Formula & Space group & Theory & Crystal density (300 K) [g/cm^3] & Static bulk modulus B$_{0}$ [GPa] & Bulk modulus B at 0 K [GPa] & Bulk modulus B at 300 K [GPa] & Heat capacity C$_{p}$ at 300 K [J/(mol K)] & Specific heat c at T = 300 K [J/g·K] & experiment \\
\hline
BBaBiO$_{4}$ & Pnma & DFT (r2SCAN) & 6.35 & 51 & 49 & 46 & 130.2 & 0.309 & - \\
Cr$_{6}$Ge$_{6}$Sc & Amm2 & DFT (r2SCAN) & 6.53 & 85 & 83 & 79 & 313 & 0.396 & - \\
CaC2O2N2 & R3c & DFT (r2SCAN) & 2.63 & 64 & 61 & 58 & 96.6 & 0.781 & - \\
Ba3Rh(CN)3 & P63/m & DFT (r2SCAN) & 4.49 & 52 & 51 & 50 & 195 & 0.329 & - \\
BiSe$_{3}$Si & R$\bar{3}$ & r2SCAN+rVV10 & 5.68 & 23 & 23 & 21 & 116.5 & 0.245 & - \\
nevskite (BiSe) & - & r2SCAN+rVV10 & 7.84 & 32 & 31 & 27 & 49.8 & 0.173 & density = 8.31 g/cm³ (nevskite), heat capacity = 55.5 J/(mol K) (298.15 K) \\
tetragonal BaO$_{4}$W & - & DFT (r2SCAN) & 6.25 & 63 & 62 & 60 & 117.6 & 0.305 & density = 6.4 g/cm³ (tetragonal), bulk modulus = 57 GPa (scheelite, powder x-ray diffraction under pressure), heat capacity = 133.8 J/(mol K) (298 K) \\
YCuS2 & P212121 & DFT (r2SCAN) & 4.42 & 79 & 78 & 74 & 95.2 & 0.439 & - \\